{"formula": "ZnLiKS2", "sg": "I-4m2", "xc": "DFT (r2SCAN)", "ε_s": 9.8}
{"formula": "Ga2BeO4", "sg": "R-3", "xc": "DFT (r2SCAN)", "calculated minimum direct band gap [eV]": 3.78}
{"formula": "ThOS (thorium oxide sulfide)", "sg": "P4/nmm", "experiment": "optical gap 2.22 eV (at an unstated temperature, by optical absorption, on a single crystal)", "xc": "hybrid DFT (HSE06)", "calculated E_gap [eV]": 2.00}
{"formula": "half-Heusler lithium zinc arsenide", "sg": "F-43m", "case": "-1% biaxial strain in the (001) plane", "xc": "DFT (PBEsol)", "strain energy per atom [meV per atom]": 1.405, "mean in-plane stress σ_∥ (positive = tensile) [GPa]": -1.269}
{"formula": "KLaTe2", "sg": "R-3m", "xc": "DFT (PBEsol)", "effective mass of electrons [m₀]": 0.53}
{"formula": "CsAlCl4", "sg": "I41/a", "experiment": "CsAlCl4 (Pnma): volume 32.35 Å³/atom (diffraction)", "xc": "r2SCAN+rVV10", "mean atomic volume [Å³/atom]": 32.5}
{"formula": "MnGeO4", "sg": "Pmn21", "xc": "r2SCAN+U", "spin-spiral rotation angle per unit length [° per nm]": 155, "spin-spiral period [Å]": 23, "deviation from collinearity of the nearest mutually rotated spins in the spin spiral [°]": 45}
{"formula": "Mg2YbSb2", "sg": "P-3m1", "xc": "r2SCAN+rVV10", "ΔH_f [eV per atom]": -0.84}
{"formula": "CrB-type calcium monosilicide", "sg": "Cmcm", "case": "at 2 GPa", "xc": "DFT (PBEsol)", "electron-phonon coupling strength λ": 0.248, "mean free path of electrons at 300 K [nm]": 8.830}
{"formula": "AlIn2Sb2As", "sg": "I-4m2", "xc": "DFT (PBEsol)", "ρ [g/cm3]": 5.193, "nearest-neighbor distance averaged over all atoms [Å]": 2.669, "lattice parameter a [Å]": 4.428, "unit-cell parameter c [Å]": 18.75, "average distance from the Sb site to its 4 nearest neighbors [Å]": 2.736}
{"formula": "As4OS4", "sg": "C2/c", "xc": "r2SCAN+rVV10", "ΔH_f [eV per atom]": -0.25}
{"formula": "LuP3O9 (lutetium metaphosphate)", "sg": "Cc", "experiment": "LuP3O9 (R-3): volume 14.67 Å³/atom (100 K, diffraction)", "xc": "DFT (r2SCAN)", "mean atomic volume [Å³/atom]": 14.3}
{"formula": "AuCu3-type In3Sc", "sg": "Pm-3m", "xc": "DFT (PBE)", "density of states within about 0.2 eV of the Fermi energy [states/eV per atom]": 0.491}
{"formula": "La2CBr2", "sg": "R-3m", "xc": "DFT (r2SCAN)", "calculated E_P at the smallest direct gap [eV]": 0.02, "calculated optical absorption edge minus bandgap [eV]": 0.20}
{"formula": "As2O3 (diarsenic trioxide)", "sg": "Fdd2", "experiment": "As2O3 (monoclinic, P21/c): band gap 4.0 eV", "xc": "r2SCAN+rVV10", "calculated minimum direct band gap [eV]": 3.95}
{"formula": "NaCs2As7", "sg": "P21", "xc": "hybrid DFT (HSE06)", "calculated minimum direct band gap [eV]": 2.15}